Simulation summary

With SevenNet-0 (machine-learned potential), we obtain for Cs₂K₂CdP₂ (cesium potassium cadmium phosphide) (space group No. 166) a cell volume per atom of 42.5 Å³/atom.
With r2SCAN+rVV10, we obtain for K₂Ho₂US₆ (potassium holmium uranium sulfide) (space group No. 12) a cell volume per atom of 27.7 Å³/atom.
With r2SCAN+rVV10, we obtain for TaHTeSe (space group No. 160) an ab-plane hole mass of 0.65 m₀ and a hole mass parallel to the c-axis of 1.1 m₀.
Calculations on the Mg-Co-Al compound MgCo₂Al₉ (space group No. 191) with r2SCAN yield an unscreened intraband plasma energy of 4.35 eV, a lowest principal unscreened plasma frequency of 3.92 eV, an energy of the lowest-lying plasmon of 16.06 eV, a solar absorptivity of the opaque material of 40 %, a luminous transmittance T_lum for a 10 nm thin film of 13 % and a hyperbolic bandwidth of 0.00 eV.
Calculations on Y₃ScGeBiS₂ (space group No. 6) with LDA (remark: doubtful: it includes the strain energy of another functional's geometry) yield a formation energy of -1.51 eV per atom.
Calculations on tungsten diselenide (space group No. 194) (start: r²SCAN) with GW (G0W0 from r2SCAN) yield a computed energy gap of 1.20 eV. In experiments on it, the band gap is 1.3 eV (2H, time-resolved ARPES).
With HSE06, we obtain for SrCaAgSb (strontium calcium silver antimonide) (space group No. 216) a high-frequency dielectric constant of 46.5, a refractive index n of 6.82, an optical anisotropy Δn of 0.000, a below-gap reflectance of 0.554 and a clamped-ion polarisability of 25.5 Å³ per formula unit.
With HSE06, we obtain for vanadium incorporated on the Al site in a-Al₄₀O₆₀ (remark: this method missed its lab check; a learned potential made the glass; often inside a band) a 1σ site-to-site variation in the vertical trap level above EV, charge state change +1 to +2 of 0.23 eV and a 1σ site-to-site variation in the vertical trap level above EV, charge state change 0 to -1 of 0.23 eV.
Calculations on a vacant Al site in ordered Ga₀.₂₅Al₀.₇₅Sb (space group No. 215) with r2SCAN+rVV10 with HSE06 band edges yield an E(1+/0) - E_VBM of 0.20 eV, an E_CBM - E(1+/0) of 0.92 eV, an E(0/1-) - E_VBM of 0.28 eV, an E_CBM - E(0/1-) of 0.84 eV, an E(1-/2-) - E_VBM of 0.57 eV and an E_CBM - E(1-/2-) of 0.56 eV.
With HSE06, we obtain for BiInTeO6 (space group P-31c) a high-frequency dielectric constant of 4.49, a refractive index n of 2.12, an optical anisotropy Δn of 0.047, a below-gap reflectance of 0.129 and a clamped-ion polarisability of 15.9 Å³ per formula unit.
Calculations on the (101) facet of Ni₃Al₂Si₃ (nickel aluminum silicide) (space group No. 59) (spin-unpolarized) with r2SCAN yield a vacuum work function of 4.91 eV.
Calculations on hole transport in Ba₂CdB₆O₁₂ (space group No. 148) with HSE06 + SOC yield a maximum power factor divided by relaxation time at 300 K of 16 ×10¹⁰ W/(m K² s), a maximum power factor divided by relaxation time at 600 K of 21 ×10¹⁰ W/(m K² s) and a maximum power factor divided by relaxation time at 900 K of 24 ×10¹⁰ W/(m K² s).
With r2SCAN + SOC, we obtain for hole transport in yttrium diselenide (space group No. 14) (remark: The undoped crystal's own electrons and holes change the coefficient by 10 μV/K or more up to 10¹⁹ per cm³ at 600 K and up to 10¹⁹ at 900 K, and the second set's often at heavier doping and lower temperature too. Those values hang on the gap, and on giving electrons and holes the same relaxation time. r2SCAN usually makes a gap too narrow. HSE06 gives these bands a gap of 0.54 eV) a maximum power factor divided by relaxation time at 300 K of 37 ×10¹⁰ W/(m K² s), a maximum power factor divided by relaxation time at 600 K of 68 ×10¹⁰ W/(m K² s) and a maximum power factor divided by relaxation time at 900 K of 93 ×10¹⁰ W/(m K² s).
Calculations on SrTaF₇ (strontium tantalum fluoride) (space group No. 11) with r2SCAN yield an electron effective mass along c of 8.2 m₀ and a me*[010] of 17 m₀.
With TASK, we obtain for In₄Al₃P₆Sb (space group No. 8) a computed direct band gap of 2.171 eV.
Calculations on Ga₆P₃As₂Sb (space group No. 115) (lattice parameters set to In₆P₃As₂Sb values) with HSE06 yield a computed energy gap of 0.00 eV.
Calculations on Y incorporated on the Sr sublattice in rock-salt strontium selenide (space group No. 225) with r2SCAN+rVV10 with HSE06 band edges (remark: further charges may be stable) yield an E(1+/0) - E_VBM of 3.00 eV and an E_CBM - E(1+/0) of 0.06 eV.
Calculations on the Sc-Rh-In compound Sc₂Rh₃In (space group No. 164) with PBEsol+DMFT at 600 K with a fixed double counting yield a magnetic-ion share of the DMFT DOS at the gap edge where that share is smaller (0 if gapless or if a wide band sets the gap) of 0.00 %.
Calculations on the (021) facet of Mg₂PdF₈ (magnesium palladium fluoride) (space group No. 12) (F-terminated, with MgF₂ beneath) with r2SCAN yield an outward relaxation of surface F atoms relative to the slab center of 0.24 angstrom.
With r2SCAN+rVV10, we obtain for AlZr4N3 (space group P63/mmc) a density ρ of 6.37 g/cm^3, an energy relative to the most stable decomposition products of 24 meV atom⁻¹, an E_coh of 6.90 eV per atom and a N(EF) of 0.24 per eV per atom.
With r2SCAN, we obtain for YNp₅P₆ (yttrium neptunium phosphide) (space group No. 12) a free-carrier plasma frequency of 2.22 eV, a root-mean-square Fermi velocity of 4.42 ×10⁵ m/s, a resistivity–mean free path product (ρλ) of 47.2 ×10⁻¹⁶ Ω m², a ħω_p,min of 2.11 eV, a largest principal plasma frequency of 2.37 eV and a ρλ along the most favorable axis of 40.3 ×10⁻¹⁶ Ω m².
With r2SCAN, we obtain for the Gd-Rh-Au-In compound Gd₃RhAu₂In₃ (space group No. 189) a per-atom electron population of the occupied Au(5d) states of 9.5, a centre of gravity of the occupied Au 5d states with respect to the Fermi energy of -5.12 eV, a per-atom electron population of the occupied In(5s) states of 1.1, a centre of gravity of the occupied In 5s states with respect to the Fermi energy of -5.81 eV, a per-atom electron population of the occupied In(5p) states of 2.2 and a centre of gravity of the occupied In 5p states with respect to the Fermi energy of -2.46 eV.
Calculations on CaGeIrO₆ (space group No. 163) with r2SCAN yield an E_above_hull of 12 meV atom⁻¹, an E_coh of 5.06 eV per atom, a density ρ of 6.00 g/cm^3 and a formation energy with SOC of -1.726 eV per atom.
Calculations on Hf₂Co₅GaB₂ (hafnium cobalt gallium boride) (space group No. 127) with r2SCAN yield a total DOS at the Fermi energy calculated with SOC of 0.35 per eV per atom.